{"compound": "Re3HS4", "space_group": "C2/m", "method": "r²SCAN", "closest Re–H contact distance [Å]": 1.79, "closest Re–S contact distance [Å]": 2.39}
{"compound": "t-sodium tetrathioantimonate", "lab value": "volume = 23.39 Å³/atom (diffraction)", "method": "r2SCAN+D4", "volume [Å^3/atom]": 23}
{"compound": "Tl2Te2O5", "space_group": "P21/c", "method": "r2SCAN+rVV10", "energy above the convex hull [meV/atom]": 0.0, "E_coh per atom [eV atom⁻¹]": 3.74, "volumetric mass density [g/cm³]": 7.67, "DFT+SOC formation energy [eV atom⁻¹]": -1.027}
{"compound": "USiSe", "space_group": "I4/mmm", "system": "neutral Se interstitial, supercell size: 30 atoms, reference: pure elements", "method": "PBEsol", "formation energy E_f [eV]": 0.1}